Simulation summary

[r2SCAN] orthorhombic CaF6KZn (space group Imma): effective electron mass in the c direction = 3.0 mₑ, effective electron mass in the a direction = 27 mₑ
[r2SCAN] ScRuAl2 (space group P21/m): ε′(633 nm) = 0.24, imaginary part of the dielectric function at 633 nm = 20
[HSE06] monoclinic gallia, S_O–S_O pair (remark: S_O–S_O(+4) may not be converged; the host may rearrange around S_O–S_O(+4)): metastable (4+/3+) thermodynamic transition level above the valence band edge = 0.98 eV, metastable (4+/3+) thermodynamic transition level below the conduction band edge = 3.20 eV
[r2SCAN] tetragonal CrNiPd2 (space group P4/mmm): average volume per atom = 13.7 A^3/atom
[r2SCAN+DMFT at 600 K with a fixed double counting, paramagnetic] CrB-type manganese monoboride, double counting: fixed, bands: r2scan, kelvin: 600: gap in the paramagnetic DMFT spectral function = 0.0 eV, maximum instantaneous local moment along a single axis (DMFT) = 2.17 μB [measured: MnB (Pnma): band gap 0 eV (a metal, no gap)]
[r2SCAN+rVV10 with HSE06 band edges] cubic CaSe(100)/hexagonal YCuO2(11-20) interface: valence band lineup (CaSe measured from YCuO2) = 1.19 eV, conduction band lineup (CaSe measured from YCuO2) = 0.105 eV
[r2SCAN] tetragonal CrMo2V (space group P4/mmm): product of resistivity and electron mean free path along the least favourable axis = 8.52 ×10⁻¹⁶ Ω m²
[r2SCAN] monoclinic ordered ScPdGa1.5Al0.5 (space group Cm): Sc 3d projected DOS at the Fermi level (states/eV per Sc atom) = 0.77, Pd 4d projected DOS at the Fermi level (states/eV per Pd atom) = 0.15, Ga 4s projected DOS at the Fermi level (states/eV per Ga atom) = 0.024, Ga 4p projected DOS at the Fermi level (states/eV per Ga atom) = 0.26, Al 3p projected DOS at the Fermi level (states/eV per Al atom) = 0.25
[r2SCAN] tetragonal ordered SrCu2As1.5P0.5 (space group P-4m2): small-sphere absorption in water over the 400–700 nm range = 16 μm²/μm³, small-sphere absorption in water over the 700–1350 nm range = 11 μm²/μm³
[PBEsol] rhombohedral SrTiO3 (strontium titanium oxide) (space group R-3): average volume per atom = 13.0 A^3/atom [measured: SrTiO3 (Pm-3m): volume 11.85 Å³/atom (diffraction)]
[r2SCAN] monoclinic Br2Cl4Cs2Hf (space group C2/m), (001) surface, 12.2 Å thick film: theoretical E_gap = 4.22 eV
[r2SCAN] ZrSnGe2O7 (space group C2) (remark: signs depend on the cell's orientation): second-order nonlinear coefficient d22 = 7.00 pm/V, second-order nonlinear coefficient d23 = 1.50 pm/V, second-order nonlinear coefficient d16 = -1.48 pm/V, second-order nonlinear coefficient d14 = -1.00 pm/V
[r2SCAN+U] triclinic CrMg2O6W (space group P1): E_hull = 82 meV/atom, density = 6.10 g/cm3
[r2SCAN+rVV10] CsRb3Ag2As2 (space group Pm): average volume per atom = 33.0 A^3/atom
[r2SCAN+U] orthorhombic ErMn2O5 (space group Pbam): average phonon frequency of the Er atoms = 134 cm-1, average phonon frequency of the Mn atoms = 326 cm-1, average phonon frequency of the O atoms = 467 cm-1
[r2SCAN+rVV10] trigonal Sc2C(0001) covered by fcc Rh(111): work of separation (WoS) = 4.68 J m⁻², shortest film–substrate distance = 2.46 angstrom, ΔΦ (Rh relative to Sc2C) = 0.917 eV
[r2SCAN] TiB (space group Pnma): average interband ε₂ between 800 and 2500 nm = 15
[r2SCAN] hexagonal Mn3SiW2 (space group P63/mmc), (11-20) surface: work function Φ = 4.05 eV
[r2SCAN] tetragonal Cd2Nb2O7 (cadmium niobate) (space group I-42d), (110) surface: surface energy σ = 1.39 J m⁻²
[r2SCAN] orthorhombic ordered Cs0.25K0.75Cl (space group Cmmm), (010) plane strained biaxially by +4.5%, remaining dimensions unchanged (remark: without LO-TO splitting): highest Γ-point phonon frequency = 156 cm-1
[r2SCAN] Pd6Cu5S (space group Immm): small-sphere absorption in water over the 400–700 nm range = 18 μm²/μm³, small-sphere absorption in water over the 700–1350 nm range = 4.4 μm²/μm³
[HSE06] orthorhombic AlCuSeTe (space group I212121), (101) surface, outermost layer Se, subsurface Al, from the bulk band edges: surface ionisation energy = 5.86 eV
[r2SCAN] cubic Co2HfIn (space group Fm-3m): shear modulus = 92.8 GPa, Young's modulus E = 230 GPa, ν = 0.24, density = 11.2 g/cm3, bulk modulus = 146 GPa, elastic anisotropy index Aᵁ = 0.17
[PBEsol] rhombohedral CGe3Sn6 (space group R3m), P = 1.5 GPa: lowest optical-branch frequency at the BZ center (negative for an imaginary mode) = 23.65 cm-1
[HSE06] Li5AlO4 (space group Pbca), Mg on Al's site (remark: further charges may be stable): (+/0) thermodynamic transition level above the valence band edge = 0.82 eV, (+/0) thermodynamic transition level below the conduction band edge = 5.81 eV, (0/-) thermodynamic transition level above the valence band edge = 1.26 eV, (0/-) thermodynamic transition level below the conduction band edge = 5.37 eV
[r2SCAN+rVV10] orthorhombic W2C(010) covered by γ′-Cu3Al(100): work of separation (WoS) = 4.12 J m⁻², shortest film–substrate distance = 2.00 angstrom, ΔΦ (Cu3Al relative to W2C) = 0.17 eV
[r2SCAN+U+rVV10 shifted to the HSE06 gap] trigonal Cl6CrInSn (space group P312): theoretical absorption onset relative to the band gap = 0.07 eV, direct absorption onset at α = 10 μm⁻¹ = 2.51 eV, direct absorption coefficient at 589 nm = 0.00 per μm, ideal solar cell efficiency for a 0.5 μm thick absorber with direct absorption only = 18.0 %
[r2SCAN with HSE06's shift] a-Si45C16N39 (2.666 g/cm3) (remark: a learned potential made the glass; this method failed a lab check: refractive index): n (λ = 633 nm) = 2.294
[HSE06] rhombohedral BaH2O10V2Zn3 (space group R-3m), Mn_Zn (remark: By its imaginary polar vibration the perfect crystal would distort at 0 K, and these numbers are for the undistorted form): (2+/+) thermodynamic transition level above the valence band edge = 1.35 eV, (2+/+) thermodynamic transition level below the conduction band edge = 3.31 eV, (+/0) thermodynamic transition level above the valence band edge = 2.42 eV, (+/0) thermodynamic transition level below the conduction band edge = 2.24 eV, (0/-) thermodynamic transition level above the valence band edge = 4.15 eV, (0/-) thermodynamic transition level below the conduction band edge = 0.51 eV
[r2SCAN] orthorhombic ordered Cd0.5Zn0.5S (space group Pmc21), evaluated at temperature T = 300 K: frequency below which phonons contribute 50% of κ_L = 39 cm-1, frequency below which phonons contribute 90% of κ_L = 84 cm-1
[r2SCAN+rVV10] rhombohedral AuTe2Y (space group R3m): m* of holes parallel to the (001) plane = 0.57 mₑ, hole effective mass along [001] = 0.30 mₑ
[PET-OMat-S (machine-learned potential)] monoclinic AgAl4Au4Sr2Zn (space group C2/m): polycrystalline shear modulus in the Voigt-Reuss-Hill approximation = 28.70 GPa, isotropic Young's modulus in the Voigt–Reuss–Hill (VRH) scheme = 74.95 GPa, ω_max(Γ) of the simulation cell = 282.2 cm-1, mixing enthalpy with respect to P-3m1 SrAu2AgAl2 and P-3m1 SrAu2ZnAl2 = -3.977 meV/atom, ν_H = 0.306, polycrystalline P-wave velocity = 3.570 km/s